DFT results

When orthorhombic S3 Sn1 Zr1 (Pnma) is calculated with DFT-r2SCAN, the crystallographic density D$_x$ is 4.07 g/cc, the ΔE vs. competing phases is -18 meV/atom and the cohesive energy is 4.85 eV/atom. Experimentally, it has a density of 4.302 g/cm³ (orthorhombic, calculated from X-ray cell).

When ZrPt3Al2 (P63/mmc) is calculated with DFT-r2SCAN, the unscreened plasma energy of the conduction electrons is 4.12 eV, the lowest of the three principal unscreened plasma energies is 3.45 eV, the lowest plasmon excitation energy is 17.18 eV, the solar absorptance of an opaque sample is 49 %, the T$_{lum}$ (film thickness 10 nm) is 34 % and the width of the hyperbolic frequency range is 0.00 eV.

When tetragonal Ge3 Ni4 Sr2 Zn1 (P$\bar{4}$m2) is calculated with DFT-r2SCAN, the unscreened plasma energy of the conduction electrons is 4.27 eV, the lowest of the three principal unscreened plasma energies is 3.37 eV, the lowest plasmon excitation energy is 13.85 eV, the LSPR quality factor −ε′/ε″ (λ = 633 nm) is 0.48, the solar absorptance of an opaque sample is 38 % and the T$_{lum}$ (film thickness 10 nm) is 35 %.

We ran r2SCAN with spin–orbit coupling on α-SnO (P4/nmm) (remark: The undoped crystal's own electrons and holes change the coefficient by 10 μV/K or more up to 10²⁰ per cm³ at 300 K, up to 10²⁰ at 600 K and up to 10²⁰ at 900 K, and the second set's often at heavier doping and lower temperature too. Those values, of which some even have their sign reversed, hang on the gap, and on giving electrons and holes the same relaxation time. r2SCAN usually makes a gap too narrow. HSE06 gives these bands a gap of 0.27 eV) and found that its number density of carriers of each sign without doping at 300 K is 9.3e+18 cm⁻³, its number density of carriers of each sign without doping at 600 K is 3.3e+19 cm⁻³ and its number density of carriers of each sign without doping at 900 K is 6.3e+19 cm⁻³.

We ran SOGGA on Ag4Cu (Cmcm) (remark: doubtful: it includes the strain energy of another functional's geometry) and found that its E$_{form}$ is 0.07 eV/atom.

When Ge2TeS2 (Cc) (at 600 K) is calculated with r2SCAN+rVV10, the intragrain lattice thermal conductivity along a for a grain size of 100 nm is 0.37 W/m-K, the lattice thermal conductivity along the b axis within a single 100 nm grain is 0.46 W/m-K and the grain-interior phonon thermal conductivity parallel to c at 100 nm grain size is 0.34 W/m-K.

When tetragonal Na2 Se4 Si1 Zn1 (I$\bar{4}$) is calculated with DFT-PBEsol, the effective mass of electrons is 0.21 mₑ.

When tetragonal TaP(001)/cubic LaTe(100) is calculated with r2SCAN+rVV10, the shortest nearest-neighbour distance across the interface is 3.18 Å.

When orthorhombic Am2 Cr1 O7 Sb1 (Imma) is calculated with r2SCAN+U, the hull distance is 0.0 meV/atom, the crystallographic density D$_x$ is 9.19 g/cc and the E$_{form}$ (SOC) is -2.695 eV/atom.

When orthorhombic Co1 O4 V1 (Cmmm) is calculated with DFT (LDA), the average DOS within approximately ±0.2 eV of the Fermi level is 0.525 states/eV per atom.

When monoclinic Ge1 Li1 O5 Ta1 (P2$_1$/c) is calculated with DFT-r2SCAN, the crystallographic density D$_x$ is 5.63 g/cc, the ΔE vs. competing phases is 5 meV/atom and the cohesive energy is 5.97 eV/atom.

When rhombohedral Br3 In1 Sn1 (R3c) is calculated with DFT-HSE06, the calculated energy band gap is 3.29 eV.

We ran r2SCAN+U on trigonal Cr1 Mn1 O6 Y1 (P$\bar{3}$1c) and found that its effective mass of electrons in the (001) plane is 4.4 mₑ and its electron m* (∥ c) is 4.3 mₑ.

When Sn-site Sb (Sb$_{Sn}$) in orthorhombic Mg1 O3 Sn2 (Pnma) (on the 4c site with fractional coordinates (0.36, 0.25, 0.83)) is calculated with r2SCAN with HSE06 band edges, the (-/3-) charge transition level above the VBM is 1.38 eV and the (-/3-) charge transition level below the CBM is 0.24 eV.

When tetragonal Eu2 H6 Ni1 (I4/mmm) is calculated with DFT-r2SCAN, the V$_{zz}$ at the Eu nucleus is -2.26 ×10²¹ V/m², the η$_Q$(Eu) is 0.00, the Eu quadrupolar coupling constant C$_Q$ (absolute value) is 49.3 MHz, the maximum europium nuclear quadrupole resonance (NQR) frequency is 14.8 MHz, the V$_{zz}$ at the Ni nucleus is -1.39 ×10²¹ V/m² and the η$_Q$(Ni) is 0.00.

When monoclinic Ni3 Sn4 (C2/m) is calculated with DFT-PBEsol, the net magnetic moment μ is 0.00 Bohr magnetons per atom.

When cotunnite-type PbBr$_2$ is calculated with BEEF-vdW, the calculated E$_g$^dir is 2.80 eV. When it is measured, the optical gap is 3.97 eV (8 K, polarized reflectance).

We ran DFT-r2SCAN on orthorhombic O4 Pd1 Te1 (Pbcn) and found that its oxygen 2p occupation number per atom is 4.9 and its barycentre of the filled part of the O 2p band referenced to the valence band edge E$_v$ is -4.35 eV.

We ran r2SCAN+rVV10 on rhombohedral ordered Sn$_{0.4}$Ge$_{0.6}$Se$_{0.2}$Te$_{0.8}$ (R3m) ((11$\bar{2}$0) plane strained biaxially by -1.6%) and found that its strain energy is 3.824 meV/atom and its average in-plane stress (tensile positive) is -1.418 GPa.

When trigonal Hf3 O2 S2 Sc1 (P3m1) (at the lattice parameters of ScHf$_3$C$_2$S$_2$) is calculated with HSE12s, the average DOS within approximately ±0.2 eV of the Fermi level is 0.501 states/eV per atom.

When cubic Bi3 Ge3 O11 (Pn$\bar{3}$) is calculated with DFT-r2SCAN (remark: the magnetic order is undecided), the net magnetic moment μ is 0.03 Bohr magnetons per atom.

When cubic Cr1 Ru1 Ta2 (Fm$\bar{3}$m) is calculated with LAK, the E$_{form}$ is -0.25 eV/atom.

We ran r2SCAN with spin–orbit coupling on SrAu2SnS4 (I222) (remark: The undoped crystal's own electrons and holes change the coefficient by 10 μV/K or more up to 10¹⁸ per cm³ at 900 K, and the second set's often at heavier doping and lower temperature too. Those values hang on the gap, and on giving electrons and holes the same relaxation time. r2SCAN usually makes a gap too narrow. HSE06 gives these bands a gap of 1.50 eV) and found that its ratio of electrical conductivity to relaxation time at 600 K without doping is 0.00015 ×10¹⁸ per Ω m s and its ratio of electrical conductivity to relaxation time at 900 K without doping is 0.0072 ×10¹⁸ per Ω m s.

When chalcopyrite AgInS$_2$ (I$\bar{4}$2d) is calculated with DFT-HSE06, the calculated E$_g$^dir is 1.48 eV and the calculated band-gap energy (incl. SOC) is 1.47 eV. When it is measured, the band gap is 1.87 eV (chalcopyrite, direct) and the band gap is 1.9 eV (chalcopyrite).